First-principles data

Boltzmann equation in r2SCAN+D4, with S's mass set to 79 predicts that gallium(II) sulfide (R3m) (temperature: 300, mass of: S, mass: 79.0) has an orientation-averaged phonon thermal conductivity at 300 K from the Boltzmann transport equation using r²SCAN and a modified mass for one element of 24.31 W/m-K, a lattice thermal conductivity along the most conductive direction at 300 K (BTE, r2SCAN, atomic mass of one element changed) of 35.53 W/m-K, a smallest principal component of the lattice thermal conductivity tensor at 300 K from the Boltzmann transport equation with r²SCAN and a modified mass for one element of 1.87 W/m-K, a r2SCAN-BTE phonon thermal conductivity anisotropy factor (highest/lowest direction) at 300 K after changing the atomic mass of one element of 19.00, a mean phonon thermal conductivity of the isotopically pure crystal at 300 K from the Boltzmann transport equation in r2SCAN, with the mass of one element altered of 25.34 W/m-K and a mean relative phonon linewidth at 300 K (BTE, r2SCAN, one element's mass changed) of 0.58 %.

r2SCAN+rVV10 predicts that BaAg₂AsSe₄ (I222) has a 11 component of the elastic stiffness tensor in Voigt notation of 74.3 GPa, a 12 component of the elastic stiffness tensor in Voigt notation of 40.1 GPa, a 13 component of the elastic stiffness tensor in Voigt notation of 30.3 GPa, a 22 component of the elastic stiffness tensor in Voigt notation of 52.4 GPa, a 23 component of the elastic stiffness tensor in Voigt notation of 25.0 GPa and a 33 component of the elastic stiffness tensor in Voigt notation of 48.2 GPa.

r²SCAN gives Sr₃AlN₃ (P2₁/c) a 44 component of the elastic stiffness tensor in Voigt notation of 54.4 GPa, a 55 component of the elastic stiffness tensor in Voigt notation of 52.6 GPa, a 66 component of the elastic stiffness tensor in Voigt notation of 27.1 GPa, a 15 component of the elastic stiffness tensor in Voigt notation of 11.4 GPa, a 25 component of the elastic stiffness tensor in Voigt notation of 3.7 GPa and a 35 component of the elastic stiffness tensor in Voigt notation of 1.7 GPa.

GGA-PBEsol gives calcium metavanadate (C2/m) ([001] axis strained uniaxially by -1%) a frequency of the lowest Γ-point optical mode (negative values denote imaginary frequencies) of 64.64 cm^-1, an average high-frequency dielectric constant of 3.783 and a directionally averaged long-wavelength refractive index of 1.945.

r2SCAN+D3(BJ) gives scheelite-type ScVO4 (I41/a) (+1.5% biaxial strain in the (001) plane, other dimensions held) (remark: without LO-TO splitting) a highest phonon wavenumber at q = 0 (without LO–TO splitting) of 824 cm^-1. Experiment gives unstrained ScVO4 (I41/a) a highest zone-centre phonon of 826.1 cm⁻¹ (powder, Raman).

r2SCAN+rVV10 gives a-Ti₀.₇₂Nb₀.₂₈O₂.₁₄ (remark: a learned potential made the glass) a minimum thermal conductivity κ_min at 300 K from the Cahill model of 1.1 W/m-K, a Cahill–Pohl κ_min(T → ∞) of 1.3 W/m-K, a longitudinal wave velocity of 5.79 km/s and a transverse sound velocity v_t of 3.09 km/s.

SCAN predicts that CuGaGeSiP₄ (Pc) has a mean atomic volume of 18.8 A^3/atom.

r²SCAN predicts that Ta₃Nb₃As₃SbP₂ (C2) has a computed band gap of 0.00 eV.

mBJ gives Al₂NP (Pmn2₁) (remark: doubtful) an electron effective mass of 0.34 m₀.

r²SCAN predicts that AuAl₅S₈ (F4̄3m) has a mean atomic volume of 18.4 A^3/atom.

r²SCAN predicts that PdTiTeO₆ (P3̄1c) has an average phonon frequency of the Pd atoms of 145 cm^-1, an average phonon frequency of the Ti atoms of 299 cm^-1, an average phonon frequency of the Te atoms of 242 cm^-1 and an average phonon frequency of the O atoms of 462 cm^-1.

r2SCAN with HSE06 band edges predicts that a missing hafnium atom in KHfS₂F (P2₁/m) has a N_unpaired (q = +3) of 1, a N_unpaired (q = +2) of 0.00, a N_unpaired (q = +1) of 1, a N_unpaired (q = 0) of 0.00, a N_unpaired (q = -2) of 0.00 and a N_unpaired (q = -4) of 0.00.

r²SCAN gives the (111) surface of MgGa2SnN4 (I-42m) (remark: may be polar) a γ_surf of 2.25 J m-2.

r²SCAN predicts that ScCuZnP₂ (P3m1) has a magnetization M of 0.00 Bohr magnetons per atom.

r2SCAN+rVV10 predicts that Er₆CoBr₁₀ (P1̄) has a valence band edge splitting ΔE_v between spin channels of 0.13 eV and an opposite-spin CBM relative to the overall CBM of 0.80 eV.

r2SCAN + SOC predicts that C9H14Br2O2 (P-1) has a spin-splitting energy ΔE (VB) of 0.00 meV, a VB spin-splitting coefficient α of 0.00 eV Å, a spin splitting of the conduction band of 0.00 meV and a conduction-band spin-splitting coefficient α of 0.00 eV Å.

MACE-MPA-0 (machine-learned potential) predicts that V3In (Pm-3n) (remark: doubtful: the cell is unstable against strain in DFT) has a polycrystalline longitudinal sound velocity of 5.143 km/s, a v_t (polycrystal) of 2.089 km/s and a Θ_D (elastic) of 283.8 K.

r2SCAN+U predicts that 4H-SrMnO3 (P63/mmc) has a mean atomic volume of 11.7 A^3/atom. Measurements on it find a volume of 11.64 Å³/atom (diffraction).

RPA@r2SCAN gives AuAg (I4₁/amd) (starting space group Fddd) a relative energy vs. the I41/amd polymorph of 0.110 meV atom⁻¹.

PBEsol+DMFT at 600 K gives YSnRuO₆ (P3̄1c) (double counting: following, bands: pbesol, kelvin: 600) a magnetic-ion PDOS normalized to the total DOS at the poorer DMFT gap edge (0 when the gap is absent or determined by a wide band) of 50 %.

r²SCAN gives ErBi2O4I (P4/mmm) (at 300 K) a κ_L along a in a single 100 nm grain of 5.6 W/m-K, an intragranular κ_lat along the b axis (grain size 100 nm) of 5.6 W/m-K and a lattice thermal conductivity along the c axis within a single 100 nm grain of 0.80 W/m-K.

r2SCAN+U+rVV10 predicts that NaTl₃Mn₂Br₉ (P3̄m1) has a magnitude of the spin contribution to the manganese magnetic moment in the presence of SOC of 4.28 μ_B and a total spin moment (SOC included) of 9.01 μB per formula unit.

r²SCAN predicts that barium hexahydroxocuprate(II) (P2₁/c) has a 46 component of the elastic stiffness tensor in Voigt notation of 1.6 GPa.

r2SCAN+rVV10 gives Ba6AsP2Cl3 (C2/m) a convex hull distance ΔE_hull of 0.0 meV atom⁻¹, a crystal binding energy relative to isolated atoms of 4.30 eV atom⁻¹ and a mass per unit volume of 4.20 g/cm^3.

HSE06+BSE predicts that strontium hexafluoroplumbate (R3̄m) has an E_b (lowest direct exciton) of 1.826 eV, a first bright exciton energy E_X of 4.027 eV and a RI at 589 nm (incl. excitons) of 1.674.

r2SCAN+rVV10 gives rhenium dioxide trifluoride (P2₁/c) a convex hull distance ΔE_hull of 0.0 meV atom⁻¹, a crystal binding energy relative to isolated atoms of 4.89 eV atom⁻¹, a mass per unit volume of 5.81 g/cm^3 and a heat of formation with spin-orbit effects included of -2.148 eV atom⁻¹.

r²SCAN gives LaTa₂Ru₂ (I4/mmm) a mean atoms-in-molecules (AIM) charge on La of 1.44 e, a mean atoms-in-molecules (AIM) charge on Ta of 0.93 e and a mean atoms-in-molecules (AIM) charge on Ru of -1.66 e.

r²SCAN gives MgLa₂SiO₆ (R3̄) a heat of formation of -3.50 eV atom⁻¹.

HISS predicts that LaAu₂Si₂ (P4/nmm) (in the unit cell of UAu₂Si₂) has a computed band gap of 0.00 eV.

PET-OMat-S (machine-learned potential) predicts that ErAuAg₄ (F4̄3m) (remark: not the ground state) has a heat of formation of -0.21 eV atom⁻¹.

r²SCAN gives Nb₂VPd (P4/mmm) an optical reflectivity R at 450 nm of 57 %, an optical reflectivity R at 550 nm of 67 %, an optical reflectivity R at 633 nm of 65 % and an optical reflectivity R at 650 nm of 65 %.

r²SCAN gives Mg₅Pd₁₀Si₁₆ (F4̄3m) a phonon contribution to the Helmholtz free energy (T = 50 K) of 43 meV atom⁻¹, a phonon contribution to the Helmholtz free energy (T = 100 K) of 40 meV atom⁻¹, a phonon contribution to the Helmholtz free energy (T = 200 K) of 27 meV atom⁻¹, a phonon contribution to the Helmholtz free energy (T = 298 K) of 4 meV atom⁻¹, a phonon contribution to the Helmholtz free energy (T = 600 K) of -108 meV atom⁻¹ and a phonon contribution to the Helmholtz free energy (T = 1000 K) of -315 meV atom⁻¹.